First-principles data

Ti3V2B6 (space group Cmmm) by r²SCAN -> ωp 4.02 eV, root mean square (RMS) electron velocity on the Fermi surface 3.75 ×10⁵ m/s, ρ0 × λ 12.6 ×10⁻¹⁶ Ω m², min. plasma freq. 3.31 eV, largest principal value of ωp 4.86 eV, ρλ product along the best axis 8.68 ×10⁻¹⁶ Ω m²
La4CSe3 (space group P2/c) by r2SCAN+rVV10 -> formation enthalpy -1.78 eV atom⁻¹
Ti2CrIr (space group P4/mmm) by r²SCAN -> 450 nm reflectance 54 %, 550 nm reflectance 53 %, 633 nm reflectance 55 %, 650 nm reflectance 55 %
Li4Mn3Fe(BO3)4 (space group P1) by r2SCAN+U (remark: without LO-TO splitting) -> ω_max(Γ) 1268 cm-1
(02-21)-oriented MnGa2O4 surface (space group R-3) by r2SCAN+U -> surface energy per unit area 1.29 J/m2
WPtTe4 (space group P2/m) by DFT-LDA (remark: doubtful: it includes the strain energy of another functional's geometry) -> formation enthalpy -0.03 eV atom⁻¹
Rb2ICl (space group Amm2) by r2SCAN+rVV10 -> formation enthalpy -2.05 eV atom⁻¹
Sr2RuAlSe6 (space group Fm-3m) by OFR2 -> theoretical band gap 0.00 eV
Tl2CdSiS4 (space group I-42m), in the Tl2CdGeS4 lattice by GGA-PBEsol -> bulk modulus 32 GPa
(1 0 0)-oriented V5Ir surface (space group Cmmm), 8.5 Å slab by HSE -> electronic density of states near the Fermi level (within about 0.2 eV) 0.672 states/eV per atom
LaPdSiH (space group P-6m2) by r²SCAN -> average volume per atom 16.8 Å³ per atom
(1 0 3)-oriented Tc2FeGa3 surface (space group P4/mmm) by r²SCAN -> surface energy per unit area 1.39 J/m2
Sc2O3 (space group R-3c) by r2SCAN shifted to the HSE06 gap -> n⊥c (λ = 589 nm) 2.05, refractive index nc at 589 nm 1.98 [experimental value: Sc2O3 (Ia-3): refractive index 1.9943 (single crystal, at 589.3 nm, small-prism refractometry); Sc2O3 (phase not stated): refractive index 1.994 (at 589 nm, only one index listed)]
(10-11)-oriented Sr6GaN5 surface (space group P63/mcm), Sr termination above N, Sr and SrN, from the bulk band edges by HSE -> surface ionization energy 2.79 eV
LiLa2VO6 (space group R-3) by HSE -> total magnetic moment per atom 0.00 μB/atom
pyrochlore Sc2Si2O7, free holes by HSE06 + spin-orbit coupling -> peak thermoelectric power factor per relaxation time at 300 K 38 ×10¹⁰ W/(m K² s), peak thermoelectric power factor per relaxation time at 600 K 61 ×10¹⁰ W/(m K² s), peak thermoelectric power factor per relaxation time at 900 K 70 ×10¹⁰ W/(m K² s)